First-principles data

P-phase NaNbO3, on the r2SCAN structure / evGW0 / calculated minimum direct energy gap: 4.43 eV [lab value: smallest direct gap 4.45 eV (295 K, spectroscopic ellipsometry)]
Bi1 Se2 (space group C2/m, no. 12) / hybrid DFT (HSE06) / calculated minimum direct energy gap: 1.30 eV
La4N2S3 (space group C2/m) / hybrid DFT (HSE06) / calculated minimum direct energy gap: 2.22 eV / calculated band gap with SOC: 2.17 eV
Ac1 Ce2 Na3 S6 (space group C2/m, no. 12) / hybrid DFT (HSE06) / calculated minimum direct energy gap: 3.06 eV
Ge1 Se2 (space group Fdd2, no. 43) / HSE06+D3 / calculated minimum direct energy gap: 2.52 eV / calculated band gap with SOC: 2.40 eV / crystallographic density Dx: 4.58 g/cm^3 / signed distance to the hull of all other phases (positive above): 20 meV per atom [lab value: Ge1 Se2 (P21/c): band gap 2.5 eV (crystalline); Ge1 Se2 (amorphous): optical gap 2.2 eV (optical absorption); Ge1 Se2 (orthorhombic): density 4.345 g/cm³]
Br6 Fr1 I1 (space group C2/m, no. 12) / r²SCAN+rVV10 / calculated minimum direct energy gap: 1.16 eV / calculated band gap with SOC: 1.05 eV / calculated minimum direct band gap with spin-orbit coupling: 1.05 eV
GdIrH6 (space group R-3m) / hybrid DFT (HSE06) / calculated minimum direct energy gap: 3.01 eV / calculated band gap with SOC: 2.64 eV
Ce1 Hg1 O1 Sb1 (space group P4/nmm, no. 129) / hybrid DFT (HSE06) / calculated minimum direct energy gap: 0.49 eV
Cs2 S2 Se1 (space group Cmc21, no. 36) / hybrid DFT (HSE06) / calculated minimum direct energy gap: 2.16 eV / calculated band gap with SOC: 2.15 eV
Zn5Ti4Ta2O18 (space group R-3) / r²SCANh / calculated minimum direct energy gap: 4.58 eV / crystallographic density Dx: 6.30 g/cm^3 / signed distance to the hull of all other phases (positive above): 30 meV per atom
Ge1 Pb3 Se4 (space group R3m, no. 160) / r²SCAN+rVV10 / calculated minimum direct energy gap: 0.58 eV / calculated band gap with SOC: 0.27 eV
SrBi2O6 (space group P-31m), on the r2SCAN structure / evGW0 / calculated minimum direct energy gap: 3.54 eV
C4H22Cl3NdO10 (space group P-1, no. 2) / hybrid DFT (HSE06) (remark: 4f levels left out) / calculated minimum direct energy gap: 6.83 eV
Rb1 Se2 Tb1 (space group R-3m, no. 166), on the r2SCAN+rVV10 structure / B3LYP (remark: 4f levels left out) / calculated minimum direct energy gap: 3.90 eV
YVO4 (space group I41/amd), on the r2SCAN structure / HISS / calculated minimum direct energy gap: 5.21 eV [lab value: band gap 3.5 eV (host of activated phosphor)]
ordered K0.5Li0.5YCl4 (space group P2/m, no. 10) / hybrid DFT (HSE06) / calculated minimum direct energy gap: 5.53 eV / calculated band gap with SOC: 5.52 eV
Al2BiP (space group I-42d) / hybrid DFT (HSE06) / calculated minimum direct energy gap: 1.45 eV / calculated band gap with SOC: 1.17 eV / calculated minimum direct band gap with spin-orbit coupling: 1.17 eV
As2 Pt1 (space group Pa-3, no. 205) / hybrid DFT (HSE06) / calculated minimum direct energy gap: 1.49 eV
In1 Sb3 Te6 (space group R3m, no. 160) / hybrid DFT (HSE06) / calculated minimum direct energy gap: 0.57 eV
SrLaInO4 (space group Pca21) / hybrid DFT (HSE06) / calculated minimum direct energy gap: 4.34 eV / calculated band gap with SOC: 4.34 eV / crystallographic density Dx: 6.18 g/cm^3 / signed distance to the hull of all other phases (positive above): 35 meV per atom
rock-salt GaN / HSE06+D3 / calculated minimum direct energy gap: 4.61 eV / calculated band gap with SOC: 2.14 eV / crystallographic density Dx: 7.66 g/cm^3 / signed distance to the hull of all other phases (positive above): 407 meV per atom [lab value: GaN (2H, P63mc): band gap 3.4 eV; GaN (P63mc): band gap 3.39 eV (300 K); GaN (hexagonal, P63mc): density 6.1 g/cm³ (293 K)]
B2 O4 Sr1 (space group Pbcn, no. 60) / GW (G0W0@r²SCAN) / calculated minimum direct energy gap: 8.33 eV / quasiparticle weight at the valence band maximum: 0.80 / CBM quasiparticle weight Z: 0.87 / calculated band gap with SOC: 8.25 eV / calculated minimum direct band gap with spin-orbit coupling: 8.33 eV
O3 Te1 (space group P21/m, no. 11) / hybrid DFT (HSE06) / calculated minimum direct energy gap: 2.89 eV / calculated band gap with SOC: 2.87 eV [lab value: O3 Te1 (R-3c): optical gap 3.1 eV (at an unstated temperature, by diffuse reflectance)]
C19H17NS (space group P-1, no. 2) / r²SCAN+rVV10 / calculated minimum direct energy gap: 3.88 eV
Ca6 Co3 Fe1 O12 (space group C2, no. 5) / hybrid DFT (HSE06) / calculated minimum direct energy gap: 2.63 eV
Ca2ZnN2 (space group C2/m) / hybrid DFT (HSE06) / calculated minimum direct energy gap: 1.31 eV / calculated band gap with SOC: 1.31 eV [lab value: Ca2ZnN2 (crystalline Ca2ZnN2, I4/mmm): smallest direct gap 1.9 eV (powder), band gap 1.6 eV (powder)]
Li2YNpF8 (space group I-4) / DFT (r2SCAN) / calculated minimum direct energy gap: 2.06 eV / calculated band gap with SOC: 1.88 eV
As1 F7 Pb1 (space group P-1, no. 2) / hybrid DFT (HSE06) / calculated minimum direct energy gap: 6.07 eV / calculated band gap with SOC: 5.87 eV / calculated minimum direct band gap with spin-orbit coupling: 5.91 eV
1T-SnSe2 (space group P-3m1, no. 164) / r²SCAN+rVV10 / calculated minimum direct energy gap: 1.45 eV [lab value: smallest direct gap 1.62 eV (CdI2 type (C6), direct transition, optical absorption)]
Fr2 I6 U1 (space group Fm-3m, no. 225) / hybrid DFT (HSE06) / calculated minimum direct energy gap: 2.64 eV
MoN2 (space group P-6m2) / hybrid DFT (HSE06) / calculated minimum direct energy gap: 1.76 eV
Be2Si2AsP3 (space group C2) / DFT (r2SCAN) / calculated minimum direct energy gap: 1.41 eV